First-principles data

FePTe (space group P2_1/c, monoclinic)
functional: r²SCAN
formation enthalpy: -0.23 eV atom⁻¹

ordered Cd0.2Hg0.6Zn0.2S (space group R3m, rhombohedral)
functional: HSE06
formation enthalpy: -0.48 eV atom⁻¹

Zr2TiPtSe8 (space group P2/m, monoclinic)
functional: rev-vdW-DF2
formation enthalpy: -1.01 eV atom⁻¹

Mg2AgAlS4 (space group Ama2, orthorhombic)
functional: TPSS
remark: doubtful: it includes the strain energy of another functional's geometry
formation enthalpy: -1.10 eV atom⁻¹

Mg2Pd3Ti2O12 (space group P2/m, monoclinic)
functional: r2SCAN+U
formation enthalpy: -1.86 eV atom⁻¹

Ag3MnF8 (space group R-3, rhombohedral)
functional: r2SCAN+U
formation enthalpy: -1.85 eV atom⁻¹

ScSb (space group Pm-3m)
functional: PET-MAD-S 1.6 (machine-learned potential)
formation enthalpy: -0.69 eV atom⁻¹
experimental value: ScSb (Fm-3m): formation enthalpy = -224 kJ/mol (298 K, direct synthesis calorimetry)

PtRuNi2Al4 (space group Amm2, orthorhombic)
functional: r²SCAN
formation enthalpy: -0.81 eV atom⁻¹

K2CdGeSe2S2 (space group C2)
functional: PBEsol
formation enthalpy: -0.83 eV atom⁻¹

CdBeTe2 (space group Pna21)
functional: r2SCAN+rVV10
formation enthalpy: -0.47 eV atom⁻¹

Ca2Pt2AlSn3 (space group Cm, monoclinic)
functional: r²SCAN
formation enthalpy: -0.82 eV atom⁻¹

Sc2MnAgC (space group P4/mmm, tetragonal)
functional: PET-OMat-S (machine-learned potential)
remark: not the ground state
formation enthalpy: -0.36 eV atom⁻¹

HfZrAgAu (space group P4mm)
functional: r²SCAN
formation enthalpy: -0.36 eV atom⁻¹

Ni2PtGa (space group P4/mmm, tetragonal), spin-unpolarized
functional: r²SCAN
formation enthalpy: -0.37 eV atom⁻¹

Pb2Sc2O5 (space group P4/mmm, tetragonal)
functional: LDA
remark: doubtful: it includes the strain energy of another functional's geometry
formation enthalpy: -2.53 eV atom⁻¹

PtTiMoS6 (space group P3m1, trigonal)
functional: rev-vdW-DF2
formation enthalpy: -0.87 eV atom⁻¹